Calculated properties

r2SCAN+U run on monoclinic MoNiO4 in P21/c, no. 14 finished: mean atoms-in-molecules (AIM) charge on Ni = 1.44 e, mean atoms-in-molecules (AIM) charge on Mo = 2.78 e, mean atoms-in-molecules (AIM) charge on O = -1.05 e
mBEEF run on tetragonal Ba3SiO5 in I4/mcm, no. 140 finished: cell volume per atom = 17.0 Å³ per atom [measured: volume 16.62 Å³/atom (diffraction)]
r2SCAN run on Ti6Al7 in R-3m, neutral Al vacancy (6-fold site), 52-atom cell finished: average outward breathing displacement of the defect's nearest neighbours = -0.195 Å, max. displacement of host atoms = 0.223 Å
r2SCAN+D3(BJ) run on rhombohedral SnSrAg2Cl6 in R3, no. 146 finished: E_form = -1.45 eV atom⁻¹
r2SCAN run on orthorhombic PdHf4C2 in Cmcm, no. 63 finished: E_form = -0.83 eV atom⁻¹
r2SCAN run on rutile RuO2, dilute Cu dopant (remark: it replaces Ru) finished: ΔH_sol at saturation = 0.72 eV, volume difference relative to the pure host = -1.3 Å³ per solute atom, solute magnetic moment = 0.4 Bohr magnetons
r2SCAN run on monoclinic CaSiO2 in P21, no. 4 finished: mass density = 2.83 g/cm^3, formation energy with respect to competing phases = 73 meV per atom, atomization energy per atom = 5.95 eV atom⁻¹
r2SCAN+U run on K2MnCl6 in Fm-3m (remark: without LO-TO splitting) finished: highest-frequency Γ mode without LO–TO splitting = 352 cm-1
r2SCAN run on hexagonal GaCoDy3Se7 in P63, no. 173 finished: density-of-states mass of conduction electrons = 8.8 m0, N_c at 300 K = 6.5e+20 cm⁻³, ΔE to next CB (same spin) = 0.00 eV, valence-band hole effective mass = 2.2 m0, valence-band density-of-states effective mass = 2.8 m0, effective density of states at the valence band edge at 300 K = 1.2e+20 cm⁻³
r2SCAN+U run on Ti4O3F9 in C2 finished: hull distance = 16 meV per atom, mass density = 3.13 g/cm^3
r2SCAN run on tetragonal Al2CuIr2FeZr2 in P-4m2, no. 115 finished: mean Bader atomic volume of zirconium = 12.4 Å³, mean Bader atomic volume of iron = 14.7 Å³, mean Bader atomic volume of iridium = 26.7 Å³, mean Bader atomic volume of copper = 14.7 Å³, mean Bader atomic volume of aluminum = 7.7 Å³
optPBE-vdW run on CsCl-type KH in Pm-3m, +1.2% biaxial strain in the (001) plane finished: min. optical phonon freq. at Γ (imag. as negative) = 380.3 cm-1
r2SCAN + SOC run on ilmenite SnMgO3, hole-type charge carriers finished: Seebeck coefficient at 300 K and a carrier concentration of 1e+18 cm⁻³ = 758 μV K⁻¹, Seebeck coefficient at 300 K and a carrier concentration of 1e+19 cm⁻³ = 559 μV K⁻¹, Seebeck coefficient at 300 K and a carrier concentration of 1e+20 cm⁻³ = 363 μV K⁻¹, Seebeck coefficient at 300 K and a carrier concentration of 1e+21 cm⁻³ = 179 μV K⁻¹
r2SCAN+rVV10 run on hexagonal PuI2 in P63mc, no. 186 finished: Fermi-level DOS projected onto Pu 6d orbitals (per eV per Pu atom) = 0.076, Fermi-level DOS projected onto Pu 5f orbitals (per eV per Pu atom) = 1.67, Fermi-level DOS projected onto I 5p orbitals (per eV per I atom) = 0.056
LDA run on tetragonal Ir2MnTa in P4/mmm, no. 123, parallel (FM) spin order (remark: doubtful) finished: net magnetization = 0.42 Bohr magnetons per atom
r2SCAN run on tetragonal VO2 in I4/m, no. 87 finished: G-modulus = 50 GPa, Young's modulus (Y) = 134 GPa
HSE06 run on LaIrAl3 in I4mm (remark: doubtful: it includes the strain energy of another functional's geometry) finished: E_form = -0.79 eV atom⁻¹
r2SCAN+U run on monoclinic V3LiNa4O8 in C2/m, no. 12 finished: E_form = -2.30 eV atom⁻¹
r2SCAN with HSE06 band edges run on ThOSe in P4/nmm, interstitial Th (remark: further charges may be stable) finished: (+4/+3) CTL above the VBM = 1.18 eV, (+4/+3) CTL below the CBM = 0.43 eV, (+3/+2) CTL above the VBM = 1.44 eV
r2SCAN run on orthorhombic PtPdW in Imm2, no. 44 finished: number of electrons in occupied 5d states per W atom = 4.9, band center ε_5d − E_F of occupied W states = -3.25 eV, number of electrons in occupied 4d states per Pd atom = 9.2, band center ε_4d − E_F of occupied Pd states = -3.84 eV, number of electrons in occupied 5d states per Pt atom = 8.8, band center ε_5d − E_F of occupied Pt states = -4.26 eV
TM run on AlB2-type MgB2 in P6/mmm, no. 191, gallium replacing boron, on 1 of 48 sublattice sites finished: N(E) within ~0.4 eV of E_F = 0.226 states/eV per atom
r2SCAN with HSE06 band edges run on monoclinic Ir2GaBiS6 in P21/m, no. 11, iridium on the gallium site, defect formation energy minimized over growth conditions (remark: further charges may be stable) finished: E_form at the VBM (q = +1) = 1.49 eV, E_form at the VBM (q = 0) = 1.87 eV, E_form at the VBM (q = -1) = 3.35 eV, E_form at the VBM (q = -2) = 4.40 eV, E_form at the VBM (q = -3) = 5.73 eV, E_form at the VBM (q = -4) = 7.21 eV
r2SCAN+rVV10 run on Cs3NdPm2Te6 in C2/m (remark: 4f levels left out) finished: calculated VBM–CBM gap = 1.50 eV
HSE06 run on tetragonal RhNiAgF6 in P42nm, no. 102 finished: calculated VBM–CBM gap = 2.92 eV
r2SCAN run on EuGaGe in P63/mmc finished: cell volume per atom = 23.1 Å³ per atom [measured: volume 23.68 Å³/atom (292 K, diffraction)]
AM05 run on rock-salt GaN, (110) biaxial strain, ε = +4.5% finished: min. optical phonon freq. at Γ (imag. as negative) = -154.2 cm-1
r2SCAN run on Ca4MgSi2N6 in Fddd, at 300 K finished: phonon frequency below which 50% of the heat is carried for a grain size of 100 nm = 171 cm-1, phonon frequency below which 90% of the heat is carried for a grain size of 100 nm = 403 cm-1
HISS run on monoclinic ordered Mg0.25Zn0.75S0.5Te0.5 in C2, no. 5 finished: min. optical phonon freq. at Γ (imag. as negative) = 72.81 cm-1
LDA run on In7P3As4 in R3m, neutral In vacancy (site 4 of 7), 42-atom cell (remark: doubtful: the moment doesn't fit the electron count, so bands are partly filled on this k-mesh) finished: cell spin magnetic moment = 0.637 Bohr magnetons, max. atomic spin moment m_s = 0.096 Bohr magnetons
r2SCAN+SOC run on fct PtFe finished: net magnetization = 1.76 Bohr magnetons per atom [measured: net moment 1.7 μB/atom]
r2SCAN run on orthorhombic ScCuBaS3 in Cmcm, no. 63 finished: pressure derivative of the band gap = -12.4 meV/GPa, calculated change in band gap per unit volumetric strain = 0.80 eV, calculated slope of the minimum direct gap vs. ln(V/V_0) = 0.07 eV, bulk modulus = 64.7 GPa
r2SCAN run on orthorhombic BeLuKS3 in Cmcm, no. 63 finished: conduction-band effective mass along a = 0.31 m0, electron effective mass along b = 1.0 m0, m_e*[001] = 1.1 m0